Computed values

At the r²SCAN+rVV10 level, C10H18N2O6 in P21 shows an E_above_hull of 123 meV per atom, a cohesive energy of 4.55 eV atom⁻¹ and a D_calc of 1.49 g/cm³.
According to DFT (r2SCAN), Mg2Sc3VS8 (magnesium scandium vanadium sulfide) in R-3m has an E_above_hull of 25 meV per atom, a cohesive energy of 4.99 eV atom⁻¹ and a D_calc of 2.77 g/cm³.
According to DFT (r2SCAN), Ac(OH)2Cl in Pnma has an E_above_hull of 0.0 meV per atom, a cohesive energy of 4.87 eV atom⁻¹, a D_calc of 5.66 g/cm³ and a heat of formation with spin-orbit effects included of -2.337 eV atom⁻¹.
At the r²SCAN+rVV10 level, CsKPH in P3m1 shows an E_above_hull of 40 meV per atom, a cohesive energy of 2.31 eV atom⁻¹ and a D_calc of 2.85 g/cm³.
According to DFT (r2SCAN), Rb2SrCuF6 (rubidium strontium copper fluoride) in I4/mmm has an E_above_hull of 68 meV per atom, a cohesive energy of 4.23 eV atom⁻¹ and a D_calc of 4.29 g/cm³.
At the r²SCAN+rVV10 level, BaSr8As6 (barium strontium arsenide) in R-3 shows an E_above_hull of 24 meV per atom, a cohesive energy of 3.74 eV atom⁻¹ and a D_calc of 4.31 g/cm³.
According to r²SCAN+rVV10, RbTlMgI4 in P21/m has an E_above_hull of 27 meV per atom, a cohesive energy of 2.75 eV atom⁻¹, a D_calc of 4.60 g/cm³ and a heat of formation with spin-orbit effects included of -1.165 eV atom⁻¹.
According to r²SCAN+rVV10, Ba4SiI4 in C2/m has an E_above_hull of 18 meV per atom, a cohesive energy of 3.75 eV atom⁻¹, a D_calc of 4.29 g/cm³ and a heat of formation with spin-orbit effects included of -1.566 eV atom⁻¹.
According to DFT (r2SCAN), LiNpSeS in R3m has an E_above_hull of 32 meV per atom, a cohesive energy of 4.68 eV atom⁻¹ and a D_calc of 6.34 g/cm³.
Experiment gives NaNbO3 (Pbcm) a density of 4.55 g/cm³ (orthorhombic). According to DFT (r2SCAN), P-phase NaNbO3 in Pbcm has an E_above_hull of 0.0 meV per atom, a cohesive energy of 5.95 eV atom⁻¹ and a D_calc of 4.59 g/cm³.
At the DFT (r2SCAN) level, LaVOSe2 in C2/m (remark: One compound that might be among its lowest competing phases, La13V7O15Se16 (space group Cmc2_1, with 102 atoms in its primitive cell), went uncalculated, so the energy above the hull may be too low) shows an E_above_hull of 4 meV per atom.
At the r²SCAN+U level, Lu2CuB4O10 in P21/c shows an E_above_hull of 0.0 meV per atom and a D_calc of 6.82 g/cm³.
According to r²SCAN+rVV10, Rb3Cu3P2 (rubidium copper phosphide) in R-3m has an E_above_hull of 0.0 meV per atom, a cohesive energy of 3.12 eV atom⁻¹ and a D_calc of 4.23 g/cm³.
According to DFT (r2SCAN), CaPd(CO3)2 in R-3 has an E_above_hull of 45 meV per atom, a cohesive energy of 5.54 eV atom⁻¹ and a D_calc of 3.87 g/cm³.
According to r²SCAN+U+rVV10, FeC4O4·2H2O in R-3 has an E_above_hull of 213 meV per atom and a D_calc of 1.86 g/cm³.
According to r²SCAN+rVV10, InNpBr4 in C2/c has an E_above_hull of 76 meV per atom, a cohesive energy of 3.72 eV atom⁻¹, a D_calc of 5.18 g/cm³ and a heat of formation with spin-orbit effects included of -1.432 eV atom⁻¹.
At the r²SCAN+rVV10 level, MgInAlSe4 in I-4 shows an E_above_hull of 4 meV per atom, a cohesive energy of 3.75 eV atom⁻¹ and a D_calc of 4.25 g/cm³.
When MoTe2 (P21/m) is measured, the formation enthalpy is -84 kJ/mol (powder, 298.15 K, quoted from O'Hare and Hope). When MoTe2 (P63/mmc) is measured, the cohesive energy is 4.05 eV per atom (heats of formation). When MoTe2 (hexagonal, P63/mmc) is measured, the density is 7.7 g/cm³ (298 K). At the r²SCAN+rVV10 level, MoTe2 (molybdenum telluride) in P-6m2 shows an E_above_hull of 34 meV per atom, a cohesive energy of 3.94 eV atom⁻¹, a D_calc of 6.87 g/cm³ and a heat of formation with spin-orbit effects included of -0.263 eV atom⁻¹.
According to DFT (r2SCAN), Cu2WO4 (copper tungsten oxide) in P-1 has an E_above_hull of 54 meV per atom, a cohesive energy of 5.36 eV atom⁻¹, a D_calc of 7.10 g/cm³ and a heat of formation with spin-orbit effects included of -1.480 eV atom⁻¹.
At the r²SCAN+rVV10 level, BaAgSbSe3 in C2/c shows an E_above_hull of 6 meV per atom, a cohesive energy of 3.70 eV atom⁻¹, a D_calc of 5.72 g/cm³ and a heat of formation with spin-orbit effects included of -0.978 eV atom⁻¹.
According to r²SCAN+rVV10, K4La3UTe8 in R-3m has an E_above_hull of 0.0 meV per atom, a cohesive energy of 4.27 eV atom⁻¹, a D_calc of 4.99 g/cm³ and a heat of formation with spin-orbit effects included of -1.606 eV atom⁻¹.
At the r²SCAN+rVV10 level, PbAuCl3 (lead gold chloride) in P21/c shows an E_above_hull of 46 meV per atom, a cohesive energy of 3.13 eV atom⁻¹, a D_calc of 6.68 g/cm³ and a heat of formation with spin-orbit effects included of -0.887 eV atom⁻¹.
At the r²SCAN+rVV10 level, C10H12CuN4O6 in P-1 shows an E_above_hull of 160 meV per atom, a cohesive energy of 4.87 eV atom⁻¹ and a D_calc of 1.96 g/cm³.
According to r²SCAN+U, K3MoO4 (potassium molybdenum oxide) in Pmn21 has an E_above_hull of 33 meV per atom and a D_calc of 2.74 g/cm³.
According to r²SCAN+rVV10, C16H14N4O3S in P-1 has an E_above_hull of 328 meV per atom, a cohesive energy of 4.97 eV atom⁻¹ and a D_calc of 1.56 g/cm³.
At the DFT (r2SCAN) level, Na2NbS3 in P-1 shows an E_above_hull of 40 meV per atom, a cohesive energy of 4.23 eV atom⁻¹ and a D_calc of 3.29 g/cm³.
At the r²SCAN+U level, MnGe(SO4)3 in R3c shows an E_above_hull of 0.0 meV per atom and a D_calc of 3.16 g/cm³.
At the r²SCAN+rVV10 level, Rb2CuTaTe4 (rubidium copper tantalum telluride) in Fddd shows an E_above_hull of 7 meV per atom, a cohesive energy of 3.76 eV atom⁻¹, a D_calc of 5.33 g/cm³ and a heat of formation with spin-orbit effects included of -0.742 eV atom⁻¹.
According to r²SCAN+rVV10, Ca(NH3)2Cl2 in Imma has an E_above_hull of 0.0 meV per atom, a cohesive energy of 3.67 eV atom⁻¹ and a D_calc of 1.69 g/cm³.
At the r²SCAN+U level, Mg14CoAlO16 (magnesium cobalt aluminum oxide) in Pmmm shows an E_above_hull of 62 meV per atom and a D_calc of 3.82 g/cm³.
At the r²SCAN+U+rVV10 level, KCd2MnBr8 (potassium cadmium manganese bromide) in P-1 shows an E_above_hull of 107 meV per atom and a D_calc of 4.31 g/cm³.
At the r²SCAN+rVV10 level, AlPS4 in P21/c shows an E_above_hull of 0.0 meV per atom, a cohesive energy of 3.95 eV atom⁻¹ and a D_calc of 2.23 g/cm³.